{"compound": "HfFeSb", "space_group": "F-43m", "method": "r²SCAN", "interband ε_2 at 0.5 eV": 18, "interband ε_2 at 0.75 eV": 5.1, "interband ε_2 at 1 eV": 5.2, "interband ε_2 at 1.25 eV": 6.5, "interband ε_2 at 1.5 eV": 3.4, "interband ε_2 at 2 eV": 13}
{"compound": "tetragonal Ir₂CrAl", "space_group": "P4/mmm, tetragonal", "method": "r²SCAN", "formation enthalpy [eV per atom]": -0.6}
{"compound": "Rb3VF6", "space_group": "C2/m", "method": "r²SCAN+U", "average partial charge on rubidium by Bader partitioning [e]": 0.91, "average partial charge on vanadium by Bader partitioning [e]": 2.11, "average partial charge on fluorine by Bader partitioning [e]": -0.81}
{"compound": "trigonal TaMo₂", "space_group": "P3̄m1, trigonal", "method": "r²SCAN", "mean Ta Bader volume [Å^3]": 15.2, "mean Mo Bader volume [Å^3]": 16.9}
{"compound": "triclinic SrWON₂", "space_group": "P1, triclinic", "method": "r²SCAN", "elastic constant C24 [GPa]": 52.5, "elastic constant C25 [GPa]": 0.1, "elastic constant C26 [GPa]": 3.4, "elastic constant C34 [GPa]": 21.0, "elastic constant C35 [GPa]": -8.0, "elastic constant C36 [GPa]": -2.3}
{"compound": "ramsdellite titanium dioxide", "system": "under 5 GPa", "method": "GFN1-xTB (tight binding)", "average volume per atom [Å3/atom]": 9, "expt.": "TiO2 (Pnma) at ambient pressure: volume = 11.43 Å³/atom (diffraction)"}
{"compound": "layered perovskite strontium orthotitanate", "system": "neutral v_O defect, lattice site 4e, (x, y, z) = (0, 0, 0.16), at the O-rich chemical potential", "method": "r²SCAN", "formation energy before geometry optimization [eV]": 6.69, "change in net magnetic moment [μB]": 0.0}
{"compound": "VMoO5", "space_group": "P4/n", "method": "r²SCAN+U+rVV10", "thermal expansion coefficient along the a axis at 300 K [10⁻⁶/K]": 0.4, "α_b (300 K) [10⁻⁶/K]": 0.4, "α_c(300 K) [10⁻⁶/K]": 60.0}
{"compound": "rhombohedral ordered AlP₀.₂As₀.₈", "space_group": "R3m, rhombohedral", "method": "PET-OMAD-S+D3(BJ) (machine-learned potential)", "C44 [GPa]": 32.60, "Voigt-Reuss-Hill Poisson ratio ν_VRH": 0.288, "empirical Vickers hardness estimate [GPa]": 5.627, "longitudinal sound velocity v_l (polycrystalline) [km/s]": 5.938, "polycrystalline transverse sound velocity [km/s]": 3.239, "Θ_D (elastic) [K]": 385.2}
{"compound": "trigonal Ba₃Ag₂Zn₂Sb₄", "space_group": "P3̄m1, trigonal", "method": "HSE", "computed electronic band gap [eV]": 0.0}
{"compound": "film of ScPt₃(111) on Cu₃Sn(100)", "method": "r²SCAN+rVV10", "ideal work of separation [J/m2]": 3.41, "shortest distance across the interface [Å]": 2.63, "work function difference (film minus the substrate) [eV]": 0.24}
{"compound": "hexagonal ThAg₂", "space_group": "P6/mmm, hexagonal", "method": "r²SCAN", "formation enthalpy [eV per atom]": -0.2}
{"compound": "orthorhombic aluminum tetraoxycarbide (Al₄CO₄)", "space_group": "Cmc2₁, orthorhombic", "system": "O_C defect", "method": "r²SCAN with HSE06 band edges", "(2+/1+) level relative to the valence band maximum [eV]": 2.99, "(2+/1+) level's depth below the conduction band minimum [eV]": 2.19, "(1+/0) level relative to the valence band maximum [eV]": 3.03, "(1+/0) level's depth below the conduction band minimum [eV]": 2.16, "(0/1-) level relative to the valence band maximum [eV]": 4.96, "(0/1-) level's depth below the conduction band minimum [eV]": 0.23}
{"compound": "Na3VOS3", "space_group": "Cmc21", "system": "holes", "method": "r²SCAN + SOC", "600 K Seebeck coefficient when doped to 1e+18 carriers per cubic centimeter [μV K⁻¹]": 739, "600 K Seebeck coefficient when doped to 1e+19 carriers per cubic centimeter [μV K⁻¹]": 541, "600 K Seebeck coefficient when doped to 1e+20 carriers per cubic centimeter [μV K⁻¹]": 344, "600 K Seebeck coefficient when doped to 1e+21 carriers per cubic centimeter [μV K⁻¹]": 157}
{"compound": "orthorhombic Ca₂Pt₃Sn₅", "space_group": "Cmc2₁, orthorhombic", "method": "r²SCAN", "shear modulus [GPa]": 42, "Young's modulus (Y) [GPa]": 109}
{"compound": "tetragonal Fe₂NiAl", "space_group": "P4/mmm, tetragonal", "method": "r²SCAN", "interband ε_2 at 3 eV": 12, "interband ε_2 at 5 eV": 6.6}